Calculated properties

formula & symmetry & system & method & remark & result & expt. \\
\hline
CuCdGaS₃ & Cm, no. 8 & (001) plane strained biaxially by -3% & PET-OMAD-S (machine-learned potential) & without LO-TO splitting & highest Γ-point phonon frequency 373 1/cm & - \\
α-cristobalite GeO2 & P41212 & - & r2SCAN meta-GGA & - & ε(0) 5 & GeO2 (P42/mnm): static permittivity = 14.5 (single crystal, in the basal plane, infrared reflectance) \\
Sn₃Se₂S₂ & C2/m, no. 12 & mobile electrons & HSE06 + spin-orbit coupling & - & max. power factor/τ (Seebeck magnitude ≥ 100 μV/K, T = 300 K) 4.4 ×10¹⁰ W/(m K² s); max. power factor/τ (Seebeck magnitude ≥ 100 μV/K, T = 600 K) 11 ×10¹⁰ W/(m K² s); max. power factor/τ (Seebeck magnitude ≥ 100 μV/K, T = 900 K) 34 ×10¹⁰ W/(m K² s) & - \\
La4OsPtBr2 & P2/m & - & r2SCAN+rVV10 & - & DOS at E_F with SOC 0.29 per eV per atom & - \\